First-principles data

With PBEsol, we obtain for PtCu3 [Pm-3m] (at 12 GPa) a lattice parameter a of 3.603 angstrom, a volumetric mass density of 13.69 g cm⁻³, a mean nearest-neighbor separation of 2.548 angstrom, a shortest Pt–neighbor distance in the first coordination shell of 2.548 angstrom, a d_max from Pt to its first coordination shell of 2.548 angstrom and a change in cell volume of -5.152 %. Experimentally, PtCu3 (ordered Cu3Au type, Pm-3m) at ambient pressure has a = 3.682 Å. Calculations on Cu [Fm-3m] (at 4 GPa) with PBEsol yield a lattice parameter a of 3.536 angstrom, a volumetric mass density of 9.545 g cm⁻³, a mean nearest-neighbor separation of 2.500 angstrom, a shortest Cu–neighbor distance in the first coordination shell of 2.500 angstrom, a d_max from Cu to its first coordination shell of 2.500 angstrom and a change in cell volume of -2.220 %. Experimentally, Cu (Fm-3m) at ambient pressure has a density of 8900 kg/m³ (300 K). Experimentally, Cu (fcc, Fm-3m) at ambient pressure has a = 3.62 Å.